According to r2SCAN+rVV10, a neutral tellurium vacancy (V_Te) in Sc₅SbTe₅ (C2/m) (Te-rich) has a formation energy of 3.91 eV.
At the r2SCAN+rVV10 with HSE06 band edges level, antisite silicon on the tellurium sublattice (Si_Te) in Al₂SiTe (I4̄2d) (in the growth that favours it most) shows a formation energy with Fermi level at valence band top (charge 0) of 2.57 eV, a formation energy with Fermi level at valence band top (charge -1) of 2.67 eV and a formation energy with Fermi level at valence band top (charge -2) of 3.12 eV.
When RbAg(NO3)2 (P21/c) is measured, the volume is 14.74 Å³/atom (diffraction). At the r2SCAN level, RbAg(NO₃)₂ (P2₁/c) shows a volume of 14.6 Å³ per atom.
According to r2SCAN, W₅Te₈ (C2/m) (+1.5% uniaxial strain along [001]) has a longest distance from W to its first shell of neighbours of 3.023 Å and a mean transverse strain of -0.321 %.
At the r2SCAN+U level, BiCr₂WO₈ (Cmmm) shows an electrons per atom (filled shells, W 5d) of 3.0, a band centre from the Fermi level (filled shells, W 5d) of -5.72 eV, an electrons per atom (filled shells, O 2p) of 4.9 and a band centre from the Fermi level (filled shells, O 2p) of -4.09 eV.
At the r2SCAN level, CaIn(PO4)2 (C2/m) shows a log moment slope with log volume of 0.05 and a hydrostatic bulk modulus of 65.2 GPa.
At the r2SCAN level, a random alloy of Mn0.25Co0.75Pt3 (Pm-3m) shows a mean sizes of spin moments in atomic spheres (Co) of 2.31 μB, a mean sizes of spin moments in atomic spheres (Mn) of 4.09 μB and a mean sizes of spin moments in atomic spheres (Pt) of 0.29 μB.
According to TASK, C12H6N2O2S2 (P21/c) (at 6 GPa) has a hole mass (harmonic mean over directions) of 1.776 m_e.
According to PBEsol, MoGe (P2₁3) has a volume of 15.1 Å³ per atom.
At the r2SCAN level, the (110) surface of YFeF6 (Fm-3m) (8.7 Å film) shows a surface energy of 1.21 J/m².
According to r2SCAN with HSE06 band edges, a magnesium vacancy (V_Mg) in wolframite-type MgWO₄ (remark: further charges may be stable) has a zero phonon line (electron capture at charge +2) of 3.47 eV, a relaxation energy (electron capture at charge +2) of 1.63 eV, an emission peak if radiative (electron capture at charge +2) of 1.84 eV and an emission width at 300 K (electron capture at charge +2) of 0.90 eV.
At the r2SCAN with HSE06 band edges level, antisite zinc on the gallium sublattice (Zn_Ga) in AgZn₂GaSe₄ (I4̄2m) (in the growth that favours it most) (remark: further charges may be stable) shows a formation energy with Fermi level in mid gap of 0.23 eV.
According to r2SCAN, K₂H₂P₂O₆·2H₂O (P2₁/c) has an electrons per atom (filled shells, K 3p) of 6.0, a band centre from the valence band top (filled shells, K 3p) of -11.25 eV, an electrons per atom (filled shells, H 1s) of 0.4, a band centre from the valence band top (filled shells, H 1s) of -6.83 eV, an electrons per atom (filled shells, P 3p) of 1.5 and a band centre from the valence band top (filled shells, P 3p) of -5.14 eV.
At the Boltzmann equation in the hybrid HSE06+D3 level, monoclinic Ag₂CO₃ (temperature: 300) (remark: relaxed again to an a axis 7% shorter than its try's) shows a mean width of the phonons, as a share of their frequency, at 300 K by the Boltzmann equation in HSE06 of 12.01 %.
In the lab, B (phase not stated) shows a shear modulus of 170 GPa (296 K, fiber) and a Young's modulus of 393 GPa (fibre, typical value). According to r2SCAN+rVV10, α-B has a shear modulus of 211 GPa and a Young's modulus of 478 GPa.
At the r2SCAN with HSE06 band edges level, P on S's site in RuSbS (P21/c) (in the growth that favours it most) shows a formation energy with Fermi level at valence band top (charge 0) of 0.94 eV and a formation energy with Fermi level at valence band top (charge -1) of 0.99 eV.
At the r2SCAN level, NiHg4 (Im-3m) (remark: metallic, and in good metals electrons carry most of the heat) shows a bulk over shear modulus of 2.01, a longitudinal sound speed of 2.98 km/s, a transverse sound speed of 1.63 km/s, a mean sound speed of 1.82 km/s, a Debye temperature of 192 K and a minimum lattice thermal conductivity of 0.44 W/(m K).
According to HSE06, the phosphorus-boron pair (P_Si–B_Si) in c-Si has a binding energy (positive if they attract) (B_Si(-1) + P_Si(+1) → B_Si–P_Si(0)) of 0.31 eV.
At the r2SCAN level, Mg2Ir2B (Cmmm) shows a formation energy of -0.53 eV per atom.
According to r2SCAN, Sc₂AlF₉ (P3̄m1) has a quadrupole coupling size (Al) of 0.432 MHz and a highest NQR line (Al) of 0.130 MHz.
At the r2SCAN level, ScRuPtAl (Pmmm) shows a bulk modulus of 184 GPa.
According to r2SCAN+rVV10, Ba₂BeAs₂ (Ibam) has a bulk modulus of 42 GPa.
At the r2SCAN level, the Fe 2p level in MnFeAl₁₂ (Amm2) (reference: LaFePO, in space group 129) shows a binding energy from the Fermi level of 706.97 eV, a binding energy shift of 0.17 eV, an initial state part of the shift of 0.09 eV and a screening part of the shift of 0.08 eV.
At the r2SCAN+rVV10 level, Na₂PrHoSe₄ (P2/m) (remark: 4f levels left out) shows an energy above hull of 9 meV/atom and a density of 5.32 g/cm³.